| formula | symmetry | case | lab value | theory | remark | result |
|---|---|---|---|---|---|---|
| Sr3Ga3NbSi2O14 | P321 | - | - | r²SCAN | - | ΔEf -2.89 eV/atom |
| CeNi | Pm-3m | - | CeNi (Cmcm): band gap 0 eV (a metal, no gap) | HSEsol+SOC | - | theoretical band gap 0.00 eV |
| hexagonal ScAu4Zn6 | P-6m2 | - | - | r²SCAN | - | scandium 3d density of states at the Fermi energy per eV per scandium atom 1.12; gold 5d density of states at the Fermi energy per eV per gold atom 0.066; zinc 3d density of states at the Fermi energy per eV per zinc atom 0.006 |
| EuAl2 | Fd-3m | (111) surface, ending in half a plane of Al over Eu | - | r²SCAN | - | local moment on the europium atoms nearest the surface 6.95 Bohr magnetons |
| TiSi–AlP (110) interface | - | - | - | r²SCAN with HSE06 band edges | this method failed a lab check: a barrier's change between two contacts on one III–V crystal; this method failed a lab check: a barrier's change between two nitrides or other such compounds on Si or Ge | barrier height ΦBn 0.544 eV; barrier height ΦBp 1.71 eV |
| tetragonal Ga4SnSb2Se(001) | I-42m | top layer half a plane of Sb, then 2 Ga, from the bulk band edges | - | r²SCAN+rVV10 | - | surface ionization potential 4.77 eV |
| C12H15FN2O4 | C2 | - | - | r²SCAN with spin–orbit coupling | - | spin-orbit-induced spin splitting in the valence band 0.00 meV; conduction-electron spin splitting 0.00 meV |
| hexagonal SrLa2Cu6(10-10) | P6/mmm | 6.4 Å film | - | HSEsol | - | electronic DOS in a window of about ±0.2 eV centered on the Fermi energy 0.648 states/eV per atom |